| crystal | symmetry | theory | remark | result | measured |
|---|---|---|---|---|---|
| rubidium copper niobium telluride (Rb2CuNbTe4) | Pca21, No. 29 | HSE06 | - | calculated band gap 1.79 eV | - |
| FeCoNiAl | F-43m | r2SCAN | - | unscreened plasma energy of free electrons 6.82 eV; lowest plasmon 16.91 eV; plasmonic quality −ε1/ε2 at 633 nm 0.09; sunlight absorbed by an opaque piece 39 %; daylight through a 10 nm film 24 %; mean interband ε2 from 800 to 2500 nm 3.8 | - |
| yttrium cobalt tin oxide (Y2CoSnO6) | P31m, No. 157 | r2SCAN+U+rVV10 | - | calculated band gap 0.00 eV | - |
| rhombohedral CrCl3 | R-3 | r2SCAN+U+rVV10 | - | Curie temperature 34 K; mean field temperature 63 K; Curie Weiss temperature 63 K; magnon bandwidth 20 meV; spin wave stiffness 19 meV Å²; exchange stiffness 0.25 pJ/m | highest magnon energy = 8 meV (at 5 K, by inelastic neutron scattering, on a single crystal); CrCl3 (phase not stated): Curie temperature = 13 K (monolayer), Curie-Weiss temperature = 32.5 K (magnetic susceptibility) |
| PaGeMoO6 | P-31c | r2SCAN+U shifted to the HSE06 gap | - | refractive index at long wavelengths 2.18; electronic permittivity 4.74; refractive index at 589 nm 2.25; birefringence at long wavelengths 0.135; birefringence at 589 nm 0.145; Abbe number 22 | - |
| cesium bismuth beryllium telluride (CsBiBeTe3) | P21/m, No. 11 | r2SCAN+rVV10 | - | mean Bader charge (Cs) 0.78 e; mean Bader charge (Bi) 0.87 e; mean Bader charge (Be) 1.54 e; mean Bader charge (Te) -1.06 e | - |
| ScTaAu8 | P4/m | r2SCAN | - | density of states within about 0.4 eV of the Fermi level 0.352 states/eV per atom; highest zone-centre vibration of the computed cell 221.1 cm⁻¹ | - |
| Cu2ZrTeS2 | C2/m, No. 12 | r2SCAN | - | electrons per atom (filled shells, Cu 3d) 9.7; band centre from the valence band top (filled shells, Cu 3d) -2.99 eV; electrons per atom (filled shells, Zr 4d) 2.9; electrons per atom (filled shells, Te 5s) 1.8; band centre from the valence band top (filled shells, Te 5s) -12.10 eV; electrons per atom (filled shells, Te 5p) 4.6 | - |
| dysprosium iron boride (DyFe5B2) | Immm, No. 71 | r2SCAN+DMFT at 600 K with a fixed double counting | 4f levels left out | daylight transmittance of a metal's 10 nm film by DMFT 22 %; paramagnet's gap in DMFT's optics 0.0 eV; weight of the conductivity under 0.5 eV by DMFT, as a share of the bands' 70 %; absorption coefficient at 5000 nm by DMFT 34.1 per μm; reflectance at 5000 nm by DMFT 87 %; solar absorptance of a flat surface by DMFT 36.6 % | - |
| Ca-La-In-Sn compound CaLaInSn | F-43m, No. 216 | r2SCAN | - | lowest optical phonon at the zone centre (negative if imaginary) 102.2 cm⁻¹ | - |
| Ta6GeSi2 | P-62m, No. 189 | PET-OMat-S (machine-learned potential) | - | energy of formation -0.37 eV/atom | - |
| gallium zirconium bromide (GaZrBr7) | Pc, No. 7 | r2SCAN+rVV10 | - | elastic constant (C46) 0.1 GPa | - |